First-principles data

crystal & symmetry & case & measured & method & remark & net magnetic moment [μB/atom] \\
\hline
ThScSn & I4/mmm & - & - & GGA-PBEsol & - & 0.0 \\
Y5Ge3S & P63/mcm & - & - & r²SCAN & - & 0.1 \\
FePt2 & C2/m & - & - & AM05 & - & 1.2 \\
HfFeSn & P-62m & - & - & r²SCAN & - & 0.0 \\
NaVCl3 & P6_3/mmc & - & - & PBEsol+SOC & not the ground state & 0.6 \\
RbFe(SeO3)(SeO4) & R-3m & - & - & r2SCAN+U & - & 0.0 \\
Cu3Pt4O12 & Im-3 & - & - & r²SCAN & - & 0.0 \\
Ba2Ca2Al15 & R-3m & - & - & GGA-PBEsol & - & 0.0 \\
Cu2SiTe2Se & Cmc2_1 & - & - & r²SCAN & - & 0.0 \\
NiMnHTeO6 & P2_1 & - & - & r2SCAN+U & - & 0.0 \\
Co5Al & Cmmm & - & - & GGA-PBEsol & - & 1.1 \\
Ni3Mo5Cl24 & P-31m & - & - & r2SCAN+U+rVV10 & the magnetic order is undecided & 0.4 \\
sodium monouranate & P4/mmm & - & - & r2SCAN+rVV10 & - & 0.0 \\
NbFeBe4 & F-43m & - & - & r²SCAN & - & 0.0 \\
ScCo4Sb2 & P4_2/mnm & - & - & r²SCAN & - & 0.9 \\
La2MnPt3Ga4 & P-4m2 & - & - & r²SCAN & - & 0.0 \\
FrFe2Cl6 & C2 & - & - & r2SCAN+U+rVV10 & - & 0.0 \\
AgGaO2 & Pna21 & - & - & r2SCANh & - & 0.0 \\
BaYMn2O5 & P4/nmm & - & saturation moment per atom 0.1056 μB (powder, magnetization) & r2SCAN+U & - & 0.0 \\
CuZn3W4O16 & P2 & - & - & r²SCAN & - & 0.0 \\
Ba2UAg2S5 & C2/m & - & - & r²SCAN & - & 0.2 \\
PdSi3 & R-3m & - & - & r²SCAN & - & 0.0 \\
Pa2CTe2 & C2/m & - & - & r²SCAN & - & 0.0 \\
NiAlCl6 & C2/m & +1.5% equibiaxial strain in (100) & - & HSE06 & - & 0.1 \\